Formula; Space group; Case; Method; Remark; Result; measured
Sc2Nb2Fe2SiGe3; Cm, monoclinic; (100)-plane biaxial strain: +1.5%; DFT-HSE06; -; calculated VBM–CBM gap 0.00 eV; -
LiCeCuP2; P3m1, trigonal; -; DFT-r2SCAN; -; electron effective mass m* 15.00 mₑ; -
C14H14ClN; P-1, triclinic; -; DFT-HSE06; -; "calculated smallest direct band-gap energy Eg,dir 3.93 eV; calculated SOC-corrected band gap 3.81 eV"; -
Sr2ErRuO6 double perovskite; -; -; r2SCAN and HSE06; -; highest polar longitudinal optical phonon frequency 737 cm^-1; -
BaScCu2Ge2; P-3m1, trigonal; -; MS2; -; average DOS within approximately ±0.2 eV of the Fermi level 0.412 states/eV per atom; -
rock-salt magnesium selenide; -; sheared by +5.4% between the [110] and [001] axes; DFT-HSE06; -; "calculated minimum direct band gap 3.291 eV; ΔE vs. the undeformed cell 8.645 meV atom⁻¹; shear stress 2.533 GPa"; unstrained MgSe (zinc blende, F-43m): band gap = 4.05 eV (300 K)
potassium nitrite; P21/c, monoclinic; (0 1 0)-oriented surface, t_film = 14.3 Å; DFT-PBEsol; -; γ_surf 0.21 J m-2; -
stannic iodate; P-1, triclinic; Cr replacing Sn (Cr_Sn); r2SCAN+rVV10 with HSE06 band edges; -; "0–0 transition energy for electron capture starting from charge state 0 2.59 eV; lattice relaxation energy for electron capture by the 0 charge state 0.77 eV; ⟨ħω⟩ (e⁻ capture, initial q = 0) 82 meV; lower bound to the Huang-Rhys S factor for electron capture at a centre in charge state 0 9.5; classical NMP barrier (e⁻ capture, initial charge state 0) 1.07 eV; emission maximum assuming radiative electron capture by a center of charge 0 1.82 eV"; -
silver indium ditelluride; P-4m2, tetragonal; -; r2SCAN+rVV10; -; magnetization M 0.00 μB per atom; -
Ti2Ir2BiAs; Pm; As vacancy, site 1b at 0.62 0.5 0.39; r2SCAN with HSE06 band edges; further charges may be stable; "0–0 transition energy for electron capture starting from charge state 0 0.64 eV; lattice relaxation energy for electron capture by the 0 charge state 0.12 eV; ⟨ħω⟩ (e⁻ capture, initial q = 0) 22 meV; lower bound to the Huang-Rhys S factor for electron capture at a centre in charge state 0 5.4; classical NMP barrier (e⁻ capture, initial charge state 0) 0.57 eV; emission maximum assuming radiative electron capture by a center of charge 0 0.52 eV"; -
BaLa2O4; Fd-3m, cubic; conduction-band electrons; r2SCAN + SOC; -; "maximum PF/τ at 300 K 6.3 ×10¹⁰ W/(m K² s); maximum PF/τ at 600 K 22 ×10¹⁰ W/(m K² s); maximum PF/τ at 900 K 42 ×10¹⁰ W/(m K² s)"; -
AgSn2Bi; R-3m, rhombohedral; -; r2SCAN+rVV10; -; N(EF) 0.47 per eV per atom; -
CaNbP; P4/nmm; -; r2SCAN+rVV10; -; average DOS within approximately ±0.2 eV of the Fermi level 0.727 states/eV per atom; -
γ-germanium(IV) nitride; -; Ge on the N site (Ge_N); r2SCAN with HSE06 band edges; -; "no-phonon line energy for hole trapping by the defect in charge state -1 2.53 eV; Franck–Condon shift for hole capture at charge -1 0.59 eV; average vibrational quantum for hole capture by a center of charge -1 64 meV; lower bound on the Huang–Rhys factor S for hole capture in charge state -1 9.1; classical barrier height Eb for nonradiative h⁺ capture at q = -1 1.61 eV; peak photon energy emitted if hole capture by the -1 charge state is radiative 1.94 eV"; -
NbGa3 (101)/Cu (110), fit 3; -; -; r2SCAN+rVV10; -; "work of separation 3.32 J m-2; shortest nearest-neighbor distance across the interface 2.29 Å; ΔΦ (NbGa3 relative to Cu) 0.00952 eV"; -
ZrZn11Al; C2/m, monoclinic; -; DFT-r2SCAN; -; N(EF) 0.24 per eV per atom; -
CrFe14Zn; Cmmm, orthorhombic; -; DFT-r2SCAN; -; "Cr 3d orbital occupancy per atom 5.0; Cr 3d-band center vs. EF (occupied states) -3.20 eV; Fe 3d orbital occupancy per atom 6.8; Fe 3d-band center vs. EF (occupied states) -2.50 eV; Zn 3d orbital occupancy per atom 9.9; Zn 3d-band center vs. EF (occupied states) -7.59 eV"; -
Cu2WO4; I41/a, tetragonal; -; DFT-r2SCAN; -; calculated VBM–CBM gap 2.64 eV; Cu2WO4 (P1): band gap = 1.97 eV (powder, diffuse reflectance)
Li4ZnAl3; P-4m2, tetragonal; -; DFT-r2SCAN; -; "mean Bader charge on lithium atoms 0.84 e; mean Bader charge on zinc atoms -1.41 e; mean Bader charge on aluminum atoms -0.65 e"; -
TiZnGa; P63/mmc, hexagonal; -; PBEsol+DMFT; -; "long-time d-shell moment in the paramagnet (maximum over sites) 0.121 μB; maximum instantaneous local moment of a d shell 1.698 μB; mass enhancement factor 1.203"; -
Fr3Cu3Sb2; R-3m; -; r2SCAN+rVV10 shifted to the HSE06 gap; -; "refractive index for 589 nm light polarised normal to the c axis 3.29; c-axis refractive index at 589 nm 3.10"; -
CaAg2ZnF8; C2/m; neutral Ag vacancy, 24-atom cell; DFT-r2SCAN; -; "average outward relaxation of the first-neighbor shell around the defect 0.186 Å; displacement d_max of the most displaced host atom 1.003 Å"; -
KAlSi3O8; P-1; -; DFT-HSE06; -; calculated VBM–CBM gap 6.83 eV; -
Zn2Ru2O5; Cmc21, orthorhombic; -; DFT-r2SCAN; -; E_f -1.04 eV/atom; -